First-principles data

Compound & Symmetry & Case & Theory & Result & experimental value \\
\hline
NiMn₂WO₆ & R3 & - & PBE & D_calc 6.71 g/cc; energy above the convex hull of competing phases 158 meV per atom; E_coh 5.50 eV atom⁻¹ & - \\
Hf₂SiAsTe₂ & P4̄m2 & - & r²SCAN & V/N 23.8 Å³ per atom & - \\
VWN₂ & Imm2 & - & PBE & E_f -0.74 eV atom⁻¹ & - \\
CaYSe₂ & R3̄m & - & r²SCAN & net spin moment 0.00 Bohr magnetons per atom & - \\
alpha-rhombohedral B & - & - & PBEsol & lowest optical phonon frequency at Γ (imaginary shown as negative) 488.7 cm-1; lattice thermal conductivity at 300 K, averaged over x, y and z 115.5 W/m·K; phonon thermal conductivity κ_ph in the plane normal to c at 300 K 89.58 W/m·K; c-axis lattice thermal conductivity at 300 K 167.3 W/m·K; average κ_L at 300 K (isotopically pure) 135.1 W/m·K & B (phase not stated): thermal conductivity 27 W/(m K) (near room temperature), thermal conductivity 27.5 W/(m K) (300 K), thermal conductivity 27 W/(m K) (300 K) \\
AlSb & - & - & WC & calculated minimum direct energy gap 1.464 eV & smallest direct gap 2.39 eV (extrapolated to 0 K) \\
CsCdSb & P6̄m2 & - & HSEsol & net spin moment 0.00 Bohr magnetons per atom & - \\
ordered ZnTe₀.₅S₀.₅ & P4̄m2 & - & PET-OMAD-S (machine-learned potential) & shear modulus (VRH average) 29.07 GPa; Young's modulus E in the Hill approximation 75.02 GPa; ω_max(Γ) of the simulation cell 275.9 cm-1; alloy formation enthalpy from the F4̄3m parent compounds ZnTe and ZnS 59.89 meV per atom; ν (Hill average) 0.291; polycrystalline longitudinal elastic wave velocity v_l 4.369 km/s & - \\
EuRhSiH & P4/nmm & - & r²SCAN & net spin moment 1.70 Bohr magnetons per atom & - \\
KLiZnCl₄ & I4̄ & - & r2SCANh & calculated direct gap E_g^dir 6.40 eV; D_calc 2.28 g/cc; energy above the convex hull of competing phases 2 meV per atom & - \\
LaZn & Pm-3m & - & WC & V/N 25.0 Å³ per atom & volume 26.37 Å³/atom (diffraction) \\
MgHgF₃ & R3̄m & - & r2SCANh & calculated direct gap E_g^dir 3.73 eV; D_calc 7.54 g/cc; energy above the convex hull of competing phases 170 meV per atom & - \\
CsNaS & P4/nmm & - & r2SCAN+rVV10 & calculated band gap E_g 2.97 eV & - \\
Tl₂Ba(SeO₄)₂ & R3̄m & - & r²SCAN & net spin moment 0.00 Bohr magnetons per atom & - \\
CuGeSiP3 & Cc & temperature: 300, doping: 20 & a constant relaxation time in r2SCAN with spin-orbit coupling & thermopower at 300 K for electron doping of 10²⁰ cm⁻³ within the constant scattering time approximation -108 μV/K; Seebeck coefficient at 300 K and a hole concentration of 10²⁰ cm⁻³ in the constant relaxation time approximation 138 μV/K & - \\
ZrTa2C3 & I4/mmm & - & r²SCAN & calculated band gap E_g 0.00 eV & - \\